r2SCAN0 run on SiS2-type BeCl2 finished: average volume per atom = 24 A^3/atom; vs lab value: volume = 22.58 Å³/atom (diffraction)
r2SCAN+rVV10 run on Bi2Ca2KCs [P4mm] finished: Bi 6p orbital occupancy per atom = 4.9, mean energy of the filled bismuth 6p states measured from the valence band edge = -0.53 eV
r2SCAN run on SnCuLa [P6_3/mmc] finished: average partial charge on lanthanum by Bader partitioning = 1.53 e, average partial charge on copper by Bader partitioning = -0.48 e, average partial charge on tin by Bader partitioning = -1.05 e
r2SCAN+rVV10 with HSE06 band edges run on SnNa2K3P3 [Cmce], native phosphorus interstitial (remark: further charges may be stable) finished: ε(2+/+) − Ev = 0.15 eV, Ec − ε(2+/+) = 1.68 eV, ε(0/−) − Ev = 1.50 eV, Ec − ε(0/−) = 0.32 eV